Calculations on 2H-NbSe₂ (+4.5% biaxial strain in the (0001) plane, other dimensions held) with PBEsol+DMFT yield an electronic heat capacity coefficient γ of 11.367 mJ/(mol K²). As measured, NbSe2 (P63/mmc) has a Sommerfeld coefficient of 19.08 mJ/(mol K²) (from 0.6 to 10 K, by relaxation calorimetry, on a single crystal). With r2SCAN, we obtain for Ti₄TaMn [C2/m] an energy above hull of 40 meV/atom, a cohesive energy of 4.99 eV/atom, a states at Fermi level of 0.74 per eV per atom, an unenhanced Sommerfeld coefficient of 10.44 mJ/(mol K²), a density of 7.47 g/cm³ and a formation energy with spin-orbit coupling of -0.009 eV/atom. With PBEsol+DMFT, we obtain for NbW₃S₃Se₅ [P3m1] (-2% biaxial strain in the (0001) plane) an electronic heat capacity coefficient γ of 7.55 mJ/(mol K²). With r2SCAN, we obtain for MnPt14Cu [P4/mmm] an energy above hull of 17 meV/atom, a cohesive energy of 5.58 eV/atom, a states at Fermi level of 1.19 per eV per atom, an unenhanced Sommerfeld coefficient of 45.0 mJ/(mol K²), a density of 19.73 g/cm³ and a formation energy with spin-orbit coupling of -0.157 eV/atom. Calculations on Hf3Ru2Pt [P4/mmm] (on the lattice of Hf3Ru2Ni) with PBEsol+DMFT yield an electronic heat capacity coefficient γ of 10.308 mJ/(mol K²). Calculations on Y₃ZrCr₆Mn₂Al₆C₆ [Cm] (double counting: fixed, bands: pbesol, kelvin: 600) with PBEsol+DMFT at 600 K with a fixed double counting yield a magnetic ions' share of the states at the poorer edge of the gap by DMFT, taken as 0 if there is no gap or a wide band sets it of 0.00 % and an electronic heat capacity coefficient by DMFT of 94 mJ/(mol K²). Calculations on TiCo₂Ni [Cmmm] with PBEsol+DMFT yield an electronic heat capacity coefficient γ of 24.996 mJ/(mol K²). Calculations on a Ta₂Mo₂C₃(001) slab [C2/m] (5.2 Å film) with PBEsol+DMFT yield an electronic heat capacity coefficient γ of 10.633 mJ/(mol K²). Calculations on Sc₂CoPdC [P4/mmm] with r2SCAN yield an energy above hull of 26 meV/atom, a cohesive energy of 5.49 eV/atom, a states at Fermi level of 0.52 per eV per atom, an unenhanced Sommerfeld coefficient of 6.10 mJ/(mol K²) and a density of 5.94 g/cm³. Calculations on V₆C₅ [P3₁12] with r2SCAN+DMFT at 600 K with a fixed double counting yield a magnetic ions' share of the states at the poorer edge of the gap by DMFT, taken as 0 if there is no gap or a wide band sets it of 0.00 % and an electronic heat capacity coefficient by DMFT of 13.9 mJ/(mol K²). Calculations on Ca2MgCo2 [Immm] (on the lattice of Ca2MgRh2) with PBEsol+DMFT yield an electronic heat capacity coefficient γ of 46.455 mJ/(mol K²). Calculations on Dy5Tl3 [P63/mcm] with r2SCAN (remark: 4f levels left out) yield an energy above hull of 14 meV/atom, a states at Fermi level of 1.07 per eV per atom, an unenhanced Sommerfeld coefficient of 20.16 mJ/(mol K²), a density of 10.26 g/cm³ and a formation energy with spin-orbit coupling of -0.487 eV/atom.